DFT results

When CdNb2C [P63/mmc, No. 194] is calculated with DFT-r2SCAN, the mean atomic volume is 15.8 Å³/atom.
When TiSe2 [I41/amd, No. 141] is calculated with CHGNet 0.3.0 (machine-learned potential), the mean atomic volume is 22.9 Å³/atom. Experimentally, TiSe2 (P-3m1) has a volume of 21.80 Å³/atom (diffraction).
When Au2Ag [Pnma, No. 62] is calculated with DFT-r2SCAN, the mean atomic volume is 17.4 Å³/atom.
We ran vdW-DF-cx on Pd2Se3 [R-3m, No. 166] and found that its mean atomic volume is 19.1 Å³/atom.